Calculations on BaCaAu2Sb2 [No. 12] with SevenNet-0 (machine-learned potential) yield a volume of 28.7 Å³/atom.

With PET-OMat-S (machine-learned potential), we obtain for Zr3Pt2NiSi3 [P3m1] a volume of 18.2 Å³/atom.

Calculations on GaTaO2 [No. 63] with r2SCAN meta-GGA yield a volume of 14.7 Å³/atom.

Calculations on CuGaO2 [No. 122] with r2SCAN meta-GGA yield a volume of 11.7 Å³/atom. In the lab, CuGaO2 (R-3m) shows a volume of 11.32 Å³/atom (diffraction).